Computed values

DFT (r2SCAN) predicts that Co/Mn site exchange in Heusler Co2MnGa [Fm-3m, No. 225] (charge: 0) has an antisite pair formation energy (nearby sites) of -0.15 eV.
HSEsol gives mercurous fluoride [I4/mmm, No. 139] a ΔHf of -1.25 eV/atom. Measurements on it find a formation enthalpy of -485 kJ/mol for Hg2F2 (298 K).
PET-OMat-S+D3(BJ) (machine-learned potential) predicts that beta-GaSe [P63/mmc] (+2% biaxial strain in the (10-10) plane, other dimensions held) has a wavenumber of the lowest-lying optical phonon at the Brillouin zone centre (negative if imaginary) of 14.55 1/cm.
AM05 predicts that CrRh6Pt [P4/mmm, No. 123] has a net spin moment of 0.08 μB per atom.
DFT (r2SCAN) gives Sc2MgRh [Fm-3m, No. 225] a mean atomic volume of 18.9 Å³ per atom.
DFT (PBE) gives L12 NbRh3 a length of lattice vector a of 3.892 Å. Measurements on it find a = 3.857 Å (diffraction).
r2SCAN+rVV10 with HSE06 band edges predicts that copper aluminum oxide (01−12) with a palladium(001) overlayer has a Schottky barrier Φn of 2.05 eV.
r2SCAN+rVV10 predicts that LiPb2US5 [Cmc2_1, No. 36] has an energy above the convex hull of 32 meV atom⁻¹, a cohesive energy per atom of 4.39 eV/atom, a D_calc of 6.28 g/cm^3 and an energy of formation including the spin-orbit interaction of -1.101 eV/atom.
hybrid DFT (HSE06) predicts that the (010) surface of In3Al2P3Sb2 [Cm] (4.2 Å film) has a calculated minimum vertical band gap of 2.449 eV.
hybrid DFT (HSE06) predicts that Ti4O5 [I4/m, No. 87] (remark: doubtful) has a wavenumber of the lowest-lying optical phonon at the Brillouin zone centre (negative if imaginary) of -213.7 1/cm.
DFT (r2SCAN) predicts that double perovskite Ba2MgTeO6 has a dω_max/dP of 6.5 cm-1/GPa, a Grüneisen parameter of the highest-frequency mode of 1.13, a minimum mode Grüneisen parameter for frequencies at or above 50 cm-1 of 0.69 and an elastic bulk modulus of 126 GPa.
r2SCAN+rVV10 with HSE06 band edges predicts that Y vacancy in YBiSe3 [P21/m] (remark: further charges may be stable) has an E_ZPL (electron capture, initial charge +1) of 1.00 eV, a Franck–Condon shift for electron capture at charge +1 of 0.87 eV, a mean phonon energy ħω for electron capture at q = +1 of 13 meV, a lower bound on the HR factor for electron capture at charge +1 of 69.0 and a classical NMP barrier (e⁻ capture, initial charge state +1) of 0.00 eV.
r2SCAN+U predicts that BaFe2(SeO3)4 [P2/c, No. 13] has a phonon free energy at 50 K of 65 meV atom⁻¹, a phonon free energy at 100 K of 63 meV atom⁻¹, a phonon free energy at 200 K of 51 meV atom⁻¹, a phonon free energy at 298 K of 32 meV atom⁻¹, a phonon free energy at 600 K of -63 meV atom⁻¹ and a phonon free energy at 1000 K of -244 meV atom⁻¹.
hybrid DFT (HSE06) gives C5H7Cl2N5 [Pnma] a calculated minimum direct band gap of 3.81 eV and a calculated SOC-corrected band gap of 3.81 eV.
r2SCAN shifted to the HSE06 gap + spin-orbit coupling predicts that protactinium pentoxide [C2/c, No. 15] has a direct absorption onset at α = 1 μm⁻¹ of 4.96 eV, a calculated absorption onset relative to the band gap of 0.85 eV, a direct absorption onset at α = 10 μm⁻¹ of 5.48 eV, a direct-transition absorption coefficient α(589 nm) of 0.00 per μm and an ideal PCE at 0.5 μm absorber thickness (direct transitions only) of 0.0 %.
PBEsol+U predicts that BaSrCrNbO6 [F-43m, No. 216] (remark: not the ground state) has a net spin moment of 0.30 μB per atom.
Boltzmann equation in PET-MAD, on a structure that the potential relaxed and DFT didn't, with S's mass set to 9 gives CuZn6GaS8 [P-42m] (temperature: 300, mass of: S, mass: 9.0) a proportion of heat-carrying phonon scattering due to 4-phonon interactions at 300 K (Peierls-Boltzmann equation, machine-learning force field, one element assigned a different mass) of 19.1 %, a phonon MFP at 50% κL accumulation at 300 K from the MLIP-based BTE with the atomic mass of one element modified of 261.2 nm, a lattice thermal conductivity along the a axis at 300 K from the Boltzmann transport equation using a machine learning interatomic potential, with the mass of one element altered of 16.15 W/m·K, a lattice thermal conductivity along the b axis at 300 K from the Boltzmann transport equation using a machine-learning potential with the atomic mass of one element changed of 16.15 W/m·K and a lattice thermal conductivity along the c axis at 300 K (BTE, machine-learning potential) with the atomic mass of one element changed of 18.25 W/m·K.
DFT (r2SCAN) predicts that YScSe3 [Pnma, No. 62] (absolute temperature 300 K) has a median mean free path of heat carriers of 8.2 nm, a median group velocity of heat-carrying phonons of 1.8 km s⁻¹ and a median τph (heat carriers) of 4.9 ps.
DFT (r2SCAN) predicts that FeAlGe [I4mm, No. 107] (remark: metallic, and in good metals electrons carry most of the heat) has a ratio of bulk to shear moduli (K/G) of 1.59, a longitudinal wave velocity of 6.12 km s⁻¹, a S-wave velocity VS of 3.58 km s⁻¹, a mean sound speed of 3.97 km s⁻¹, a ΘD of 501 K and a theoretical minimum κL of 1.3 W/m·K.
DFT (r2SCAN) predicts that ZrSn3 [Cmcm, No. 63] has a Fermi-level DOS including spin-orbit effects of 0.32 per eV per atom.
DFT (r2SCAN) predicts that a (11-20) slab of InSnSb [P3m1, No. 156] (6.4 Å thin film) has a DOS near EF (about ±0.2 eV) of 0.213 states/eV per atom.
DFT (r2SCAN) predicts that Sr3Cr2O6 [I4/mmm, No. 139] has an avg. spin mag. moment per Cr (own + induced) of 2.99 μB.
r2SCAN with HSE06 band edges gives beryllium/gallium antimonide (110) (remark: this method failed a lab check: a barrier's change between two contacts on one III–V crystal; this method failed a lab check: a barrier's change between two nitrides or other such compounds on Si or Ge) a Schottky barrier Φn of 0.03 eV and a Schottky barrier Φp of 0.51 eV.
r2SCAN+rVV10 with HSE06 band edges predicts that P-4m2 AlGaAs2(001) [zincblende (100)] on F-43m GaP(100), fit 2 (remark: not checked against measurements) has a VBM of the film relative to the substrate of 0.28 eV and a CBM of the film relative to the substrate of -0.19 eV.